{"compound": "Ba3SrPd8", "space_group": "R3m", "method": "DFT-r2SCAN", "EFG Vzz (Sr) [×10²¹ V/m²]": -0.20, "asymmetry parameter η of the Sr EFG tensor": 0.00, "magnitude of e²qQ/h at the Sr site [MHz]": 1.45, "highest Sr NQR frequency [MHz]": 0.242}
{"compound": "K2Cu(CO3)2", "space_group": "Fdd2", "measured": "volume = 14.11 Å³/atom (diffraction)", "method": "DFT-r2SCAN", "volume [Å^3/atom]": 14.0}
{"compound": "Rb2BaZn3F12", "space_group": "R-3m", "method": "DFT-r2SCAN", "Zn–F nearest-neighbor distance [Å]": 1.87, "Ba–F nearest-neighbor distance [Å]": 2.69, "Rb–F nearest-neighbor distance [Å]": 2.74}
{"compound": "cubic KF(100) deposited on orthorhombic K2PtS2(011)", "method": "r²SCAN+rVV10", "separation work [J/m²]": 0.358, "shortest nearest-neighbor distance across the interface [Å]": 2.75, "interface dipole Δ [eV]": -0.367}
{"compound": "La5CoAl2", "space_group": "Pbam", "method": "DFT-r2SCAN", "formation enthalpy [eV per atom]": -0.20}
{"compound": "zinc tetraphosphide (ZnP4)", "space_group": "P4_12_12", "method": "DFT-r2SCAN", "closest P–P contact distance [Å]": 2.18, "Zn–P nearest-neighbor distance [Å]": 2.53}
{"compound": "V4InAlN2", "space_group": "P-6m2", "method": "DFT-r2SCAN", "density of electronic states at εF [per eV per atom]": 0.53}
{"compound": "MgPd3", "space_group": "P6_3/mmc", "method": "DFT-r2SCAN", "theoretical band gap [eV]": 0.00}
{"compound": "Ga2TeS2", "space_group": "I4_1md", "system": "at 600 K", "method": "r²SCAN+rVV10", "50% thermal conductivity accumulation frequency [cm⁻¹]": 27, "90% thermal conductivity accumulation frequency [cm⁻¹]": 91}
{"compound": "GaP(001) covered by In", "method": "DFT-r2SCAN", "interfacial energy γ [J/m²]": 0.341}
{"compound": "ZnGa2SiAs4", "space_group": "I-4", "method": "DFT-r2SCAN", "theoretical smallest direct gap [eV]": 1.00}
{"compound": "C8H20Cl2CoN4O4", "space_group": "P-1", "method": "r²SCAN+rVV10", "average Bader volume per N atom [Å3]": 12.1, "average Bader volume per H atom [Å3]": 5.5, "average Bader volume per Co atom [Å3]": 9.9, "average Bader volume per C atom [Å3]": 9.9, "average Bader volume per O atom [Å3]": 15.2, "average Bader volume per Cl atom [Å3]": 30.4}
{"compound": "TaVO4", "space_group": "C2/m", "method": "r²SCAN+U", "EFG Vzz (Ta) [×10²¹ V/m²]": 6.18, "asymmetry parameter η of the Ta EFG tensor": 0.69, "magnitude of e²qQ/h at the Ta site [MHz]": 474, "highest Ta NQR frequency [MHz]": 96.4, "EFG Vzz (V) [×10²¹ V/m²]": -7.67, "asymmetry parameter η of the V EFG tensor": 0.33}
{"compound": "hexagonal Ti(0001)/tetragonal Zr3GeO8(101) interface", "method": "r²SCAN+rVV10 with HSE06 band edges", "remark": "this method failed a lab check: a barrier's change between two metals on one substrate", "φBn [eV]": 0.84, "φBp [eV]": 4.87}
{"compound": "MgCd7Te8", "space_group": "F-43m", "system": "iron replacing magnesium (FeMg), in the growth that favours it most", "method": "r²SCAN+rVV10 with HSE06 band edges", "charge-state +1 formation energy (EF at the VB maximum) [eV]": 0.00, "charge-state 0 formation energy (EF at the VB maximum) [eV]": 0.48, "charge-state -1 formation energy (EF at the VB maximum) [eV]": 2.17}
{"compound": "Na4UHf3S8", "space_group": "R-3m", "method": "DFT-r2SCAN", "total magnetic moment per atom [Bohr magnetons per atom]": 0.00}
{"compound": "Tl3NbS4", "space_group": "I-43m", "system": "mobile electrons", "method": "r²SCAN + spin-orbit coupling", "highest power factor normalised by the relaxation time at 300 K [×10¹⁰ W/(m K² s)]": 7.4, "highest power factor normalised by the relaxation time at 600 K [×10¹⁰ W/(m K² s)]": 20, "highest power factor normalised by the relaxation time at 900 K [×10¹⁰ W/(m K² s)]": 33}
{"compound": "KCoMnCl5", "space_group": "C2/c", "method": "r²SCAN+U+rVV10", "hull distance [meV atom⁻¹]": 35, "mass density [g cm⁻³]": 2.69}
{"compound": "B20 RuGe", "space_group": "P213", "method": "DFT-r2SCAN", "total magnetic moment per atom [Bohr magnetons per atom]": 0.00}
{"compound": "C8H5LiO4", "space_group": "P21/c", "method": "r²SCAN+rVV10", "hull distance [meV atom⁻¹]": 156, "E_coh [eV per atom]": 5.43, "mass density [g cm⁻³]": 1.72}
{"compound": "Ca2IrB", "space_group": "R3m", "method": "r²SCAN+rVV10", "remark": "metallic, and in good metals electrons carry most of the heat", "electronic thermal conductivity at 300 K from the Wiedemann–Franz law (r2SCAN) [W/m·K]": 43, "ratio of bulk modulus to shear modulus": 3.03, "vl [km/s]": 4.00, "transverse elastic wave velocity vt [km/s]": 1.92, "vm [km/s]": 2.16, "T_Debye [K]": 228, "theoretical minimum κL [W/m·K]": 0.55}
{"compound": "Sr3CaMn2Ti2O12", "space_group": "Cmm2", "method": "r²SCAN+U", "EFG Vzz (Ca) [×10²¹ V/m²]": -0.24, "asymmetry parameter η of the Ca EFG tensor": 0.00, "magnitude of e²qQ/h at the Ca site [MHz]": 0.233, "highest Ca NQR frequency [MHz]": 0.050}
{"compound": "LaPdPtGa", "space_group": "P-3m1", "method": "DFT-r2SCAN", "absorptive part of the interband relative permittivity at 0.5 eV": 95, "absorptive part of the interband relative permittivity at 0.75 eV": 49, "absorptive part of the interband relative permittivity at 1 eV": 25, "absorptive part of the interband relative permittivity at 1.25 eV": 15, "absorptive part of the interband relative permittivity at 1.5 eV": 10, "absorptive part of the interband relative permittivity at 2 eV": 9.5}
{"compound": "Zr3WN6", "space_group": "Iba2", "method": "r²SCAN+rVV10", "total magnetic moment per atom [Bohr magnetons per atom]": 0.00}
{"compound": "Ca4YS5", "space_group": "I4/mmm", "method": "DFT-r2SCAN", "bulk modulus [GPa]": 68}
{"compound": "Li2SOH2", "space_group": "P1", "system": "P1 order with 58% unlike pairs", "method": "DFT-HSE06", "formation enthalpy [eV per atom]": -1.18}
{"compound": "ScHf2Sn", "space_group": "Cmcm", "method": "DFT-r2SCAN", "highest Γ-point phonon frequency without LO–TO splitting [cm⁻¹]": 201, "lowest optical phonon frequency [cm⁻¹]": 71, "Sc vibrational wavenumber (in phase with its own images) [cm⁻¹]": 170.8}
{"compound": "Na4CdSi2Se6", "space_group": "C2", "method": "DFT-r2SCAN", "hull distance [meV atom⁻¹]": 0.0, "E_coh [eV per atom]": 3.31, "mass density [g cm⁻³]": 3.89}
{"compound": "NaBaH3", "space_group": "Pnma", "method": "DFT-HSE06", "volume [Å^3/atom]": 16.6}
{"compound": "KGeIO6", "space_group": "P312", "method": "DFT-r2SCAN", "elastic constant C11 [GPa]": 203, "elastic constant C12 [GPa]": 88.6, "elastic constant C13 [GPa]": 20.2, "elastic constant C33 [GPa]": 55.1, "elastic constant C44 [GPa]": 17.3, "elastic constant C15 [GPa]": -7.0}
{"compound": "Zr3In", "space_group": "Pm-3n", "method": "DFT-PBEsol", "Poisson's ratio νH in the Hill approximation": 0.283, "longitudinal acoustic velocity (polycrystalline average) [km/s]": 4.892, "polycrystalline transverse sound velocity [km/s]": 2.691, "Debye temperature from elastic constants [K]": 320.3}
{"compound": "LiCoMnO4", "space_group": "P4_122", "method": "DFT-r2SCAN", "highest magnetic moment on any atom [μB]": 2.53, "spontaneous magnetization [T]": 0.54, "FM stabilisation energy against the most favourable competing order [meV per magnetic atom]": 1}